First-principles data

[vdW-DF2] full-Heusler MnNi₂Al: density of states within about 0.2 eV of the Fermi energy = 0.726 states/eV per atom, Fermi velocity averaged over the Fermi surface = 4.164 10⁵ m/s, spin polarisation near the Fermi level = -35.02 %, largest on-site spin moment = 3.316 μ_B
[PET-OMat-S (machine-learned potential)] ordered CaZn₀.₅Cd₁.₅GaAl (space group No. 5): v_t (polycrystal) = 2.208 km s⁻¹, Debye temperature Θ_D from the average sound velocity = 260.8 K
[HSE] L10 MnPd, +1% axial strain in the [001] direction: cell volume per atom = 15.5 A^3/atom; vs measured: unstrained MnPd (P4/mmm): volume = 14.84 Å³/atom (diffraction)
[r2SCAN+rVV10 with HSE06 band edges] Pnma CaTiO3(100) on Fm-3m PbS(110): E_v(film) - E_v(substrate) = -3.07 eV
[r²SCAN] LiPd₂Au₅ (space group No. 139): imaginary part of the interband dielectric function at 3 eV = 7.9, imaginary part of the interband dielectric function at 5 eV = 5.1
[GGA-PBEsol] BaMgAg, slab model of the (001) surface, about 9 Å thick, orientation given in the ordered crystal's axes, with calcium in place of the outermost barium: density of states within about 0.2 eV of the Fermi energy = 0.668 states/eV per atom
[r2SCAN with HSE06 band edges] Ti₃SiC₂/BP(110) interface (remark: this method failed a lab check: a barrier's change between two contacts on one III–V crystal; this method failed a lab check: a barrier's change between two nitrides or other such compounds on Si or Ge): Schottky barrier Φ_n = 1.20 eV, Schottky barrier Φ_p = 0.74 eV
[r2SCAN+rVV10] CoCrS2 (space group P-4m2): calculated bandgap = 0.00 eV